Calculated properties

DFT-r2SCAN run on trigonal BiMgIO6 (space group P312) finished: average volume per atom = 13.0 Å^3/atom
DFT-r2SCAN run on monoclinic cobalt sulfarsenide (space group P2_1/c) finished: average volume per atom = 14.7 Å^3/atom [lab value: CoAsS (Pca21): volume = 14.49 Å³/atom (diffraction)]
r²SCAN+rVV10 run on monoclinic K2EuP2S7 (space group C2) finished: average volume per atom = 26.1 Å^3/atom
DFT-r2SCAN run on LiVPtHg (space group F-43m) finished: average volume per atom = 15.1 Å^3/atom
PET-MAD-S 1.6 (machine-learned potential) run on hexagonal lithium antimonide (space group P6_3/mmc), +1.2% isotropic strain within the (0001) plane finished: average volume per atom = 20.1 Å^3/atom [lab value: unstrained Li3Sb (P63/mmc): volume = 19.88 Å³/atom (diffraction)]
DFT-HSE06 run on trigonal FeHfSb2 (space group P-3m1) finished: average volume per atom = 20.7 Å^3/atom
DFT-r2SCAN run on FePd2Co2Pt4 (space group Cm) finished: average volume per atom = 14.2 Å^3/atom
GAM run on tetragonal Co2NiGa (space group P4/mmm) finished: average volume per atom = 11.7 Å^3/atom
DFT-r2SCAN run on ScCu8Au3 (space group P3m1) finished: average volume per atom = 13.6 Å^3/atom
DFT-r2SCAN run on orthorhombic V2RhPd2Pt (space group Pmc2_1) finished: average volume per atom = 14.3 Å^3/atom
r²SCAN+rVV10 run on ZrNb2CN2 (space group Imm2) finished: average volume per atom = 11.4 Å^3/atom
DFT-r2SCAN run on rhombohedral SrCaMg2Ag4 (space group R-3m) finished: average volume per atom = 24.7 Å^3/atom